At the r²SCAN, harmonic level, BeNi₂ [Pnma] shows a ratio of the lowest phonon gap's upper edge to its lower (1 if there is no gap) by r2SCAN of 1.18, a zero-point energy by r2SCAN of 54.2 meV per atom, a vibrational entropy at 298 K by r2SCAN of 65.4 J/(mol K) and a harmonic heat capacity per volume at 298 K by r2SCAN of 3.7 MJ/(m³·K).
At the r2SCAN level, GaHfMgZn [Pmmm] shows an energy above hull of 57 meV/atom, a cohesive energy of 3.40 eV/atom, a states at Fermi level of 0.30 per eV per atom, an unenhanced Sommerfeld coefficient of 2.84 mJ/(mol K²), a density of 8.10 g/cm³ and a formation energy with spin-orbit coupling of -0.305 eV/atom.
According to r2SCAN, HfPt₁₂Sn₃ [P4/mmm] has an energy above hull of 0.0 meV/atom, a cohesive energy of 5.86 eV/atom, a states at Fermi level of 0.26 per eV per atom, an unenhanced Sommerfeld coefficient of 9.9 mJ/(mol K²), a density of 18.36 g/cm³ and a formation energy with spin-orbit coupling of -0.551 eV/atom.
At the PBEsol+DMFT level, NbSnY(100) surface [P4/nmm] (6.2 Å slab) shows an electronic heat capacity coefficient γ of 11.991 mJ/(mol K²).
At the r2SCAN level, Ti2CuSb3 [P-4m2] shows an energy above hull of 71 meV/atom, a cohesive energy of 3.81 eV/atom, a states at Fermi level of 0.61 per eV per atom, an unenhanced Sommerfeld coefficient of 8.64 mJ/(mol K²), a density of 7.35 g/cm³ and a formation energy with spin-orbit coupling of -0.325 eV/atom.
At the PBEsol+DMFT level, Mo₃Ta [P2/m] shows an electronic heat capacity coefficient γ of 4.028 mJ/(mol K²).
According to r²SCAN+rVV10, AuSrTe₃Y [P2₁/m] has an isochoric heat capacity (50 K) of 83.4 J/(mol K), an isochoric heat capacity (100 K) of 124.8 J/(mol K), an isochoric heat capacity (200 K) of 142.8 J/(mol K), an isochoric heat capacity (298 K) of 146.4 J/(mol K), an isochoric heat capacity (600 K) of 148.8 J/(mol K) and an isochoric heat capacity (1000 K) of 149.4 J/(mol K).
At the PBEsol+DMFT level, AsC₂V₄Zn [P6̄m2] shows an electronic heat capacity coefficient γ of 11.200 mJ/(mol K²).
According to PBEsol+DMFT, FeCoS2 [P-4m2] has an electronic heat capacity coefficient γ of 5.908 mJ/(mol K²).
According to PBEsol, CLaMo₂Si₂ [P4/mmm] has a lowest optical phonon at the zone centre (negative if imaginary) of 127.9 cm⁻¹, a mean linear thermal expansion coefficient at 300 K of 7.024 10⁻⁶/K, a mean Grüneisen parameter at 300 K of 1.678, a heat capacity at constant pressure at 300 K of 131.04 J/(mol K) and an entropy at 298.15 K of 145.86 J/(mol K).
At the r²SCAN+rVV10 level, Ni₂RhTe₃ [P2₁/m] shows an energy above hull of 75 meV/atom, a cohesive energy of 4.10 eV/atom, a states at Fermi level of 0.69 per eV per atom, an unenhanced Sommerfeld coefficient of 9.72 mJ/(mol K²), a density of 7.87 g/cm³ and a formation energy with spin-orbit coupling of -0.231 eV/atom.
At the r2SCAN level, Au₅Cu₄Zn [P4/mmm] shows an energy above hull of 7 meV/atom, a cohesive energy of 3.50 eV/atom, a states at Fermi level of 0.28 per eV per atom, an unenhanced Sommerfeld coefficient of 6.5 mJ/(mol K²), a density of 14.7 g/cm³ and a formation energy with spin-orbit coupling of -0.098 eV/atom.
According to r2SCAN, Fe₆PdPt₃ [P2₁/m] has an energy above hull of 61 meV/atom, a cohesive energy of 5.10 eV/atom, a states at Fermi level of 0.53 per eV per atom, an unenhanced Sommerfeld coefficient of 12.5 mJ/(mol K²), a density of 12.5 g/cm³ and a formation energy with spin-orbit coupling of -0.180 eV/atom.
At the PBEsol+DMFT level, GdPd₂Si₂ [I4/mmm] shows an electronic heat capacity coefficient γ of 4.865 mJ/(mol K²).
At the r2SCAN level, Mg2In8Sn [P4/mmm] shows a cohesive energy of 2.38 eV/atom, a states at Fermi level of 0.42 per eV per atom, an unenhanced Sommerfeld coefficient of 10.9 mJ/(mol K²), a density of 6.36 g/cm³ and a formation energy with spin-orbit coupling of -0.027 eV/atom.
According to r2SCAN, Cu₂MgSi₂Sr [P3̄m1] has an energy above hull of 86 meV/atom, a cohesive energy of 3.75 eV/atom, a states at Fermi level of 0.39 per eV per atom, an unenhanced Sommerfeld coefficient of 5.52 mJ/(mol K²) and a density of 4.48 g/cm³.
According to r2SCAN, Cs2NiFe(CN)6 [Fm-3m] has a vibrational entropy (50 K) of 59 J/(mol K), a vibrational entropy (100 K) of 134 J/(mol K), a vibrational entropy (200 K) of 264 J/(mol K), a vibrational entropy (298 K) of 368 J/(mol K), a vibrational entropy (600 K) of 587 J/(mol K) and a vibrational entropy (1000 K) of 766 J/(mol K).
At the r2SCAN level, La₃Ni [Pnma] shows a cohesive energy of 4.28 eV/atom, a states at Fermi level of 1.08 per eV per atom, an unenhanced Sommerfeld coefficient of 10.20 mJ/(mol K²) and a density of 6.47 g/cm³.
According to r2SCAN, Ni3InGe2 [P6/mmm] has an energy above hull of 0.0 meV/atom, a cohesive energy of 4.29 eV/atom, a states at Fermi level of 0.27 per eV per atom, an unenhanced Sommerfeld coefficient of 3.84 mJ/(mol K²) and a density of 8.20 g/cm³.
At the r2SCAN level, Au₇Zn₂ [P3̄m1] shows an energy above hull of 39 meV/atom, a cohesive energy of 3.08 eV/atom, a states at Fermi level of 0.28 per eV per atom, an unenhanced Sommerfeld coefficient of 6.03 mJ/(mol K²), a density of 16.55 g/cm³ and a formation energy with spin-orbit coupling of -0.096 eV/atom.
At the PBEsol level, SSc₂Se₂ [Immm] shows a lowest optical phonon at the zone centre (negative if imaginary) of 107.7 cm⁻¹, a mean linear thermal expansion coefficient at 300 K of 12.16 10⁻⁶/K, a mean Grüneisen parameter at 300 K of 1.082, a heat capacity at constant pressure at 300 K of 117.55 J/(mol K) and an entropy at 298.15 K of 159.60 J/(mol K).
At the r²SCAN+DMFT at 600 K with a fixed double counting, paramagnetic level, NiSi [C2/m] (double counting: fixed, bands: r2scan, kelvin: 600) shows a paramagnet's gap by DMFT of 0.0 eV, a mass enhancement by DMFT of 1.12, an electronic heat capacity coefficient γ by DMFT, per formula unit of 1.3 mJ/(mol K²), a paramagnet's largest lasting local moment along one axis by DMFT of 0.03 μB and a largest instantaneous local moment along one axis by DMFT of 0.94 μB. Experiment gives NiSi (Pnma) a band gap of 0 eV (a metal, no gap) and a Sommerfeld coefficient of 1.73 mJ/(mol K²).
According to r2SCAN, Cr₃Mg₂ScSe₈ [R3̄m] has an isochoric heat capacity (50 K) of 88 J/(mol K), an isochoric heat capacity (100 K) of 206 J/(mol K), an isochoric heat capacity (200 K) of 298 J/(mol K), an isochoric heat capacity (298 K) of 325 J/(mol K), an isochoric heat capacity (600 K) of 343 J/(mol K) and an isochoric heat capacity (1000 K) of 347 J/(mol K).
At the r2SCAN level, Mg₃Rh₈Y [R3m] shows an energy above hull of 40 meV/atom, a cohesive energy of 4.80 eV/atom, a states at Fermi level of 0.77 per eV per atom, an unenhanced Sommerfeld coefficient of 21.7 mJ/(mol K²) and a density of 8.37 g/cm³.